Simulation summary

When Fe2Si [#164] ((0001) plane strained biaxially by +0.5%) is calculated with DFT-PBEsol, the volume is 10 Å3/atom. We ran optB88-vdW on ScIn2Al [#123] (remark: doubtful) and found that its mean Fermi speed is 5.608 10⁵ m/s. When AuCuIn2O4 [#187] (P = 4 GPa) is calculated with PET-OMAD-S (machine-learned potential), the lowest zone-center optical phonon frequency (negative if imaginary) is 31.04 cm⁻¹. We ran PET-OMat-S (machine-learned potential) on Ag substituting for Pd in FePtPdCu [I-4m2] (1 in 8) and found that its energy of substitution is 0.8 eV. When Mg2CdHgTe4 [#82] is calculated with HISS+SOC, the volume is 34 Å3/atom. When ZrTi2Ni2Pd2As4 [#6] is calculated with DFT (r2SCAN), the elastic stiffness C44 is 62.9 GPa, the elastic stiffness C55 is 60.0 GPa, the elastic stiffness C66 is 76.9 GPa, the elastic stiffness C15 is -3.1 GPa, the elastic stiffness C25 is 4.8 GPa and the elastic stiffness C35 is -8.8 GPa. When LaMnO4 [P21/c] is calculated with r2SCAN+U, the electric field gradient V_zz at La is 10.9 ×10²¹ V/m², the lanthanum electric field gradient (EFG) asymmetry parameter is 0.38, the abs(C_Q) for La is 54.2 MHz, the maximum lanthanum nuclear quadrupole resonance (NQR) frequency is 11.4 MHz, the electric field gradient V_zz at Mn is -3.94 ×10²¹ V/m² and the manganese electric field gradient (EFG) asymmetry parameter is 0.59. When a N_C center in V4ZnGeC2 [#187] (sublattice concentration 1/8) is calculated with r2SCAN+SOC, the energy of substitution is -1.1 eV. We ran DFT (r2SCAN) on SnGa4Te7 [Pc] (remark: doubtful) and found that its CBM effective mass is 0.33 m₀. We ran hybrid DFT (HSE06) on La4Se3O4 [#38] and found that its cell length a is 8.540 Å, its unit-cell edge length b is 4.093 Å, its lattice parameter c is 13.25 Å, its crystallographic density D_x is 6.143 g/cm^3 and its mean nearest-neighbor separation is 2.462 Å. Measurements on it find a = 8.59, b = 4.101, c = 13.232 Å (diffraction, on the paper's own axes) and a density of 6.19 g/cm³ (single crystal, directly measured density). We ran rev-vdW-DF2 on orthorhombic SiSe2 [Ibam] (at 2 GPa) (remark: without LO-TO splitting) and found that its ω_max(Γ) is 488 cm⁻¹. In the lab, SiSe2 (bulk chain structure of edge-sharing tetrahedra, Ibam) at ambient pressure shows a highest zone-centre phonon of 515 cm⁻¹ (Raman). When Pd2AuAg2In2 [#12] is calculated with DFT-PBEsol, the DOS within ~0.2 eV of E_F is 0.326 states/eV per atom. We ran r2SCAN+U on LiLa2MoO6 [#14] and found that its modulus of elasticity in shear is 52 GPa and its Young's modulus E is 133 GPa. When a neutral V_Sc center in ScSiSe3 [#148] (Sc-rich regime) is calculated with r2SCAN+rVV10, the Δμ_tot is 1 μB. We ran DFT (r2SCAN) on Na2Si2S5 [Cmcm] and found that its occupation n_3p per Si atom is 2.2, its occupation n_3p per S atom is 4.8 and its centre of gravity of the occupied S 3p states with respect to the top of the valence band is -1.80 eV. We ran r2SCAN+U on SrNiF4 [#36] and found that its elastic stiffness C44 is 15.8 GPa, its elastic stiffness C55 is 47.7 GPa and its elastic stiffness C66 is 29.4 GPa. We ran DFT (r2SCAN) on BaSrAgGe3 [#69] and found that its imaginary part of the interband dielectric function at 0.5 eV is 13, its imaginary part of the interband dielectric function at 0.75 eV is 20, its imaginary part of the interband dielectric function at 1 eV is 18, its imaginary part of the interband dielectric function at 1.25 eV is 14, its imaginary part of the interband dielectric function at 1.5 eV is 13 and its imaginary part of the interband dielectric function at 2 eV is 16. We ran hybrid DFT (HSE06) on a (001)-oriented surface of InGaAlSb3 [#44] (terminated by half a plane of In, with Sb and Al beneath, from the bulk band edges) and found that its surface ionization potential (IP) is 4.5 eV. We ran r2SCAN+U on Rb2V(PO4)2 [P-1] (remark: the magnetic order is undecided) and found that its largest site-resolved magnetic moment is 0.83 μB, its J_s is 0.06 T and its E(lowest non-FM order) − E(FM) is 0.0 meV per magnetic atom. When OsTe2 [Pa-3] is calculated with DFT (r2SCAN), the imaginary part of the interband dielectric function at 0.5 eV is 1.1, the imaginary part of the interband dielectric function at 0.75 eV is 0.89, the imaginary part of the interband dielectric function at 1 eV is 0.86, the imaginary part of the interband dielectric function at 1.25 eV is 1.3, the imaginary part of the interband dielectric function at 1.5 eV is 2.0 and the imaginary part of the interband dielectric function at 2 eV is 4.4. We ran DFT (r2SCAN) on a (10-10)-oriented surface of Li2Pd [#191] and found that its vacuum work function is 2.9 eV. When BiMnO(PO4) [P21/c] is calculated with r2SCAN+U, the abs(C_Q) for Mn is 22.1 MHz, the maximum manganese nuclear quadrupole resonance (NQR) frequency is 5.90 MHz, the electric field gradient V_zz at P is -0.74 ×10²¹ V/m² and the phosphorus electric field gradient (EFG) asymmetry parameter is 0.26. We ran DFT (r2SCAN) on Y4InGaN2 [#187] and found that its formation enthalpy is -1.2 eV/atom. We ran DFT (r2SCAN) on MgZr2Al3 [#166] and found that its volume is 19 Å3/atom. When Heusler Ru2TiSn is calculated with BLYP, the volume is 16 Å3/atom. When NaO3 [#4] (P = 20 GPa) is calculated with HISS (remark: without LO-TO splitting), the ω_max(Γ) is 1238 cm⁻¹. We ran r2SCAN+rVV10 on Hf2VN4 [#62] (remark: the magnetic order is undecided) and found that its largest site-resolved magnetic moment is 0.69 μB, its J_s is 0.14 T, its magnitude of the spin polarisation of the Fermi-level density of states is 73 % and its E(lowest non-FM order) − E(FM) is 2 meV per magnetic atom. When Y4Sb2AsS [P2/m] is calculated with r2SCAN+rVV10, the average QTAIM atomic volume of Y is 16.1 Å^3, the average QTAIM atomic volume of Sb is 39.6 Å^3, the average QTAIM atomic volume of As is 34.2 Å^3 and the average QTAIM atomic volume of S is 30.1 Å^3. We ran r2SCAN+U on LaMn2O5 [#55] and found that its elastic stiffness C44 is 82.2 GPa, its elastic stiffness C55 is 64.3 GPa and its elastic stiffness C66 is 68.0 GPa. When Heusler YPd2Sb is calculated with r2SCAN with spin–orbit coupling (remark: The undoped crystal's own electrons and holes change the coefficient by 10 μV/K or more up to 10²¹ per cm³ at 300 K, up to 10²¹ at 600 K and up to 10²¹ at 900 K, and the second set's often at heavier doping and lower temperature too. Those values, of which some even have their sign reversed, hang on the overlap, and on giving electrons and holes the same relaxation time. HSE06 gives these bands no gap), the undoped conductivity σ divided by scattering time τ at 300 K is 250 ×10¹⁸ per Ω m s, the undoped conductivity σ divided by scattering time τ at 600 K is 240 ×10¹⁸ per Ω m s and the undoped conductivity σ divided by scattering time τ at 900 K is 240 ×10¹⁸ per Ω m s. When ScH2 in contact with Si (110) is calculated with DFT (r2SCAN), the interfacial energy σ is 0.89 J/m2. We ran DFT (r2SCAN) on HfW2TiO8 [#65] and found that its crystallographic density D_x is 8.800 g/cm^3, its mean nearest-neighbor separation is 1.992 Å, its cell length a is 6.688 Å, its unit-cell edge length b is 6.903 Å, its lattice parameter c is 5.902 Å and its mean W-site bond distance (CN = 6) is 2.033 Å.